Simulation summary

HSE06 predicts that a neutral Ge vacancy (site 6 of 6) in Ge6SSe3Te2 in P3m1 (36-atom cell) has a computed max. energy gap near E_F of 0.812 eV and a computed E_LUMO − E_HOMO of 0.000 eV.
HSE06 gives Zn substituting for Ag (next to 6 Ag and 3 Se) in CsAg3Se2 in C2/m (1 in 18) a computed max. energy gap near E_F of 0.875 eV and a computed E_LUMO − E_HOMO of 0.000 eV.
HSE06 gives Ti3Pt2NiSi3 in Imm2 a computed max. energy gap near E_F of 1.245 eV and a computed E_LUMO − E_HOMO of 1.245 eV.
r²SCAN predicts that a Se substitutional on I (Se_I) in ordered CsBr0.6I0.4 in C2/m (1 in 6) has a computed max. energy gap near E_F of 2.917 eV and a computed E_LUMO − E_HOMO of 0.781 eV.
PBEsol gives Cs2SrCdAs2 in P-4m2 a computed max. energy gap near E_F of 0.668 eV and a computed E_LUMO − E_HOMO of 0.668 eV.
HSE06 predicts that an In substitutional on Si (In_Si) in wurtz-stannite Cu2FeSiS4 (1 in 4) has a computed max. energy gap near E_F of 1.820 eV, a computed E_LUMO − E_HOMO of 0.000 eV, a total spin moment m_s of the cell of 15 Bohr magnetons and a max. atomic spin moment m_s of 3.502 Bohr magnetons.
PBEsol predicts that a neutral Al-site vacancy (V_Al) (next to 1 P and 3 Sb) in ordered AlP0.2Sb0.8 in I-4 (40-atom cell) has a computed max. energy gap near E_F of 0.779 eV and a computed E_LUMO − E_HOMO of 0.000 eV.
HSE06 gives a neutral O-site vacancy (v_O) (site 2 of 2) in ScVO3 in Pnma (40-atom cell) a computed max. energy gap near E_F of 1.232 eV, a computed E_LUMO − E_HOMO of 1.232 eV, a total spin moment m_s of the cell of 16 Bohr magnetons and a max. atomic spin moment m_s of 1.626 Bohr magnetons.
DD-r2SCANH gives a neutral F interstitial in MnZn2WO6 in R3 (40-atom cell) (remark: not the ground state) a computed max. energy gap near E_F of 1.871 eV, a computed E_LUMO − E_HOMO of 1.871 eV, a total spin moment m_s of the cell of 19 Bohr magnetons and a max. atomic spin moment m_s of 4.412 Bohr magnetons.
BLYP+D3(BJ) predicts that a neutral S-site vacancy (V_S) (site 2 of 2) in Cd3Zn3S4Se2 in P-4m2 (24-atom cell) has a computed max. energy gap near E_F of 1.221 eV and a computed E_LUMO − E_HOMO of 1.221 eV.
DD-RSH-CAM gives a neutral O-site vacancy (V_O) (site 2 of 5) in γ-PbGe4O9 (28-atom cell) a computed max. energy gap near E_F of 4.505 eV and a computed E_LUMO − E_HOMO of 4.505 eV.
RS-DDH gives thortveitite-type In2Si2O7 a computed max. energy gap near E_F of 6.022 eV and a computed E_LUMO − E_HOMO of 6.022 eV.
HSE06 predicts that an As substitutional on N (As_N) in SrNbNO2 in P4mm (1 in 8) has a computed max. energy gap near E_F of 2.072 eV and a computed E_LUMO − E_HOMO of 2.072 eV. As measured, undoped SrNbNO2 (perovskite, I4/mcm) has a band gap of 1.8 eV (powder, UV-vis diffuse reflectance spectroscopy).
PBEsol gives a Ti substitutional on In (Ti_In) in MgInAlTe4 in I-4 (1 in 5) (remark: doubtful) a computed max. energy gap near E_F of 0.888 eV.
TPSSh gives a Mn substitutional on Cu (Mn_Cu) in spinel GeCu2O4 (1 in 8) (remark: not the ground state) a computed max. energy gap near E_F of 1.201 eV, a computed E_LUMO − E_HOMO of 0.000 eV, a total spin moment m_s of the cell of 10 Bohr magnetons and a max. atomic spin moment m_s of 3.684 Bohr magnetons.
PBEsol predicts that a Mo substitutional on Ge (Mo_Ge) in Mg2GeO4 in I41/amd (1 in 4) has a computed max. energy gap near E_F of 3.148 eV and a computed E_LUMO − E_HOMO of 0.000 eV. Experiment gives Mg2GeO4 (spinel, Fd-3m) an optical gap of 5.1 eV (film, spectroscopic ellipsometry).
r2SCAN+D3(BJ)-ATM predicts that BeCu2Cl4 in I-42m has a computed max. energy gap near E_F of 2.642 eV and a computed E_LUMO − E_HOMO of 2.642 eV.
r2SCAN+D3(BJ) predicts that a neutral Br-on-I antisite (Br_I) in ordered AgBr0.75I0.25 in I-42m (32-atom cell) has a computed max. energy gap near E_F of 1.544 eV and a computed E_LUMO − E_HOMO of 1.544 eV. Experimentally, undoped AgBr0.75I0.25 (alloy, Fm-3m) has a band gap of 2.45 eV (4.2 K, analysis of the indirect optical absorption edge).
HSE06 gives an I substitutional on Se (I_Se) in PbCd4S3Se2 in C2/m (1 in 10) (remark: doubtful: the k-points may have missed a band edge, or a crossing of bands) a computed max. energy gap near E_F of 1.116 eV and a computed E_LUMO − E_HOMO of 0.000 eV.
HISS gives a neutral O-site vacancy (V_O) (site 3 of 4) in CaPbTi2O6 in Amm2 (30-atom cell) a computed max. energy gap near E_F of 2.324 eV and a computed E_LUMO − E_HOMO of 2.009 eV.
HSE06 gives a neutral N-site vacancy (V_N) (site 3 of 3) in InGa6N7 in R3 (28-atom cell) a computed max. energy gap near E_F of 2.498 eV and a computed E_LUMO − E_HOMO of 0.000 eV.
HSE12 predicts that a P substitutional on S (P_S) (site 3 of 4) in Mg3Zn3S4Se2 in P3m1 (6.25% P) (remark: doubtful: the run may have ended in a false, metastable or unconverged electronic or spin state) has a computed max. energy gap near E_F of 3.227 eV, a total spin moment m_s of the cell of 0.000 Bohr magnetons and a max. atomic spin moment m_s of 0.000 Bohr magnetons.
HSE06 gives Cd3Zn2Se4Te in Imm2 a computed max. energy gap near E_F of 1.254 eV and a computed E_LUMO − E_HOMO of 1.254 eV.
DD-PBE0 gives β-CaB4O7 a computed max. energy gap near E_F of 10.29 eV and a computed E_LUMO − E_HOMO of 10.29 eV.
DD-RSH-CAM predicts that a Hg substitutional on Al (Hg_Al) in ordered Sc0.5Al0.5N in Pmc21 (1 in 8) has a computed max. energy gap near E_F of 1.955 eV, a computed E_LUMO − E_HOMO of 0.693 eV, a total spin moment m_s of the cell of 1 Bohr magnetons and a max. atomic spin moment m_s of 0.325 Bohr magnetons.
HSE06+D3(BJ) gives a Bi substitutional on Po (Bi_Po) in PoSbBr in P3m1 (1 in 9) a computed max. energy gap near E_F of 0.466 eV and a computed E_LUMO − E_HOMO of 0.000 eV.
PBEsol gives Ag6Mo2O7F3Cl in P3m1 a computed max. energy gap near E_F of 1.486 eV and a computed E_LUMO − E_HOMO of 1.486 eV.
DD-RSH-CAM predicts that As substituting for N (site 6 of 6) in Sc2In3GaN6 in Cm (1 in 24) has a computed max. energy gap near E_F of 1.646 eV and a computed E_LUMO − E_HOMO of 1.646 eV.
rev-vdW-DF2 predicts that orthorhombic MgGeN2 in Pna21 has a computed max. energy gap near E_F of 2.797 eV and a computed E_LUMO − E_HOMO of 2.797 eV. Experimentally, MgGeN2 (Pna21) has a band gap of 4.28 eV (film, optical transmittance).
HSE06 gives a neutral Ga-site vacancy (V_Ga) in Nb2Co2GaBi in I-42d (24-atom cell) a computed max. energy gap near E_F of 0.374 eV and a computed E_LUMO − E_HOMO of 0.000 eV.
HSE06 gives a Br substitutional on I (Br_I) (site 2 of 2) in Gd7RuI12 in R-3 (8.33% Br) a computed max. energy gap near E_F of 0.586 eV, a computed E_LUMO − E_HOMO of 0.000 eV, a total spin moment m_s of the cell of 52 Bohr magnetons and a max. atomic spin moment m_s of 7.126 Bohr magnetons.
r²SCAN gives a Cl substitutional on Se (Cl_Se) in Pb5SnS5Se in P3m1 (1 in 4) a computed max. energy gap near E_F of 0.358 eV and a computed E_LUMO − E_HOMO of 0.000 eV.